crystal & space group & case & functional & remark & result & experimental value \\
\hline
orthorhombic Fe5PdNi6 & Cmmm & -3% uniaxial strain along [100] & vdW-DF2 & - & DOS within ~0.4 eV of EF 0.973 states/eV per atom; DOS spin polarization near EF -30.82 %; highest spin moment of any atom 2.576 μ_B & - \\
cassiterite (tin dioxide) & - & Mg on the Sn site (MgSn) & r2SCAN with HSE06 band edges & - & zero-phonon line for hole capture in charge state -2 1.55 eV; relaxation energy for hole capture in charge state -2 0.31 eV; classical barrier for nonradiative hole capture in charge state -2 1.22 eV; emission peak energy for radiative hole capture in charge state -2 1.23 eV & - \\
Sc2Ir4SnGe & P4/nmm & - & LDA (VWN) & doubtful & DOS within ~0.4 eV of EF 0.203 states/eV per atom & - \\
rock-salt mercury selenide & Fm-3m & started as I4/mmm & hybrid DFT (HSE06) & doubtful: it includes the strain energy of another functional's geometry & E − E_rocksalt -0.010 meV per atom & - \\
hcp Zn & P63/mmc & - & LAK & - & rigidity modulus μ of the isotropic aggregate 44.1 GPa; E_iso 111 GPa; aggregate Poisson's ratio 0.259; elastic tensor component C11 175 GPa; elastic tensor component C12 33.1 GPa & shear modulus 43.4 GPa (293 K), Young's modulus 104.5 GPa (hcp), Poisson's ratio 0.24 (polycrystalline average), C11 163.7 GPa (single crystal, 300 K), C12 34.2 GPa (single crystal, 298 K, adiabatic) \\
La2IrGe & P21/m & - & r2SCAN-L & doubtful: it includes the strain energy of another functional's geometry & formation energy from the elements -0.84 eV per atom & - \\
orthorhombic Cu2MgCl4 & Aem2 & - & GFN1-xTB (tight binding) & - & mean atomic volume 23.1 Å^3/atom & - \\
cubic HfO2(110) deposited on orthorhombic Sr3GeO(100) & - & - & r2SCAN+rVV10 & - & interfacial work of separation 1.22 J m⁻²; shortest nearest-neighbor distance across the interface 2.46 Å; interface dipole barrier 0.182 eV & - \\
GaSe2 & P1 & O on Se's site, site 1a at 0.84 0.42 0.97, in the growth that favours it most & r2SCAN+rVV10 with HSE06 band edges & - & defect formation energy of the +1 charge state for EF at the valence band edge 1.19 eV; defect formation energy of the 0 charge state for EF at the valence band edge 1.04 eV; defect formation energy of the -1 charge state for EF at the valence band edge 2.28 eV; defect formation energy of the -2 charge state for EF at the valence band edge 4.13 eV & - \\
orthorhombic PtSiS & Pca2_1 & at 600 K & DFT (r2SCAN) & - & a-axis lattice thermal conductivity 17 W m⁻¹ K⁻¹; phonon thermal conductivity along b 12 W m⁻¹ K⁻¹; κL along c 18 W m⁻¹ K⁻¹ & - \\
anti-Ruddlesden-Popper Sr4P2O & I4/mmm & - & r2SCAN+rVV10 & - & energy above hull (E_hull) 0.0 meV per atom; atomisation energy per atom 4.34 eV per atom; mass density 3.90 g cm⁻³ & - \\
Ba4CaTe5 & R-3m & - & DFT (r2SCAN) & - & formation energy from the elements -2.06 eV per atom & - \\